| Crystal | Space group | System | Method | Remark | Theoretical electronic band gap [eV] | experiment |
|---|---|---|---|---|---|---|
| Ca3 Cu11 | Immm | - | r²SCAN | - | 0.00 | - |
| Hg2CrF2 | P4/mbm | - | r²SCAN+rVV10 | - | 0.00 | - |
| C₄H₁₆Br₃CeO₄ | P1̄ | - | HSE06 | - | 4.67 | - |
| C₁₄H₁₆BrNO₄ | P2₁ | - | HSE06 | - | 3.44 | - |
| Ba3 Ca2 In4 Sr2 | P3̄m1 | - | r²SCAN | - | 0.00 | - |
| Li2InAlSSe3 | P1 | - | MS2 | - | 2.90 | - |
| Sc2SiGeO7 | Cm | - | r²SCAN | - | 5.03 | - |
| C15H19ClN2OS | P-1 | - | HSE06 | - | 3.59 | - |
| Ba2PdAu3Sb4 | P-4m2 | - | r²SCAN+rVV10 | - | 0.00 | - |
| W3SnSe4Te4 | Pmm2 | on the lattice of W3VSe4Te4 | r²SCAN | - | 0.00 | - |
| Cl1 Ho1 O1 | R3̄m | - | HSE06 | 4f levels left out | 5.87 | - |
| Eu3 O6 Ta1 | R3̄ | - | HSE06 | - | 0.00 | - |
| Cs2NaVH6 | P-3m1 | - | r²SCAN | - | 1.02 | - |
| Pd6AgAu3Sn2 | Cm | - | HSE06 | - | 0.00 | - |
| Ga2 In6 O8 Pd1 | Fm3̄m | - | r²SCAN | - | 1.30 | - |
| FrAm2F8 | C2/m | - | HSE06 | - | 0.12 | - |
| C1 Li1 N1 S1(0 1 0) surface | Pnma | 9.1-Å-thick slab | HSE06 | - | 5.10 | - |
| Fe1 O6 Ru1 Sr2 | C2/m | under uniaxial strain of -1% in the [100] direction | HSE06 | - | 1.46 | - |
| Pd1 Sc1 Si1 | P6̄2m | - | HSE06 | - | 0.00 | Pd1 Sc1 Si1 (Pnma): band gap = 0 eV (a metal, no gap) |
| Br1 Ga1 O3 Sr2 | P4/nmm | - | HSE06 | - | 4.09 | - |
| Ba4 O12 Ti3 Zr1 | R3̄m | - | r²SCAN | - | 2.55 | - |
| B1 Fe2 Mn2 Sb2 | I4/m | - | r²SCAN | - | 0.00 | - |
| Ga1 In1 S3 | P2₁/m | at the lattice parameters of InGaSe₃ | HSE06+D3(BJ) | - | 1.76 | unstrained Ga1 In1 S3 (P61): band gap = 2.73 eV (imaging spectroscopic ellipsometry) |
| C₅H₉NO₂ | P2₁2₁2₁ | - | HSE06 | - | 6.82 | - |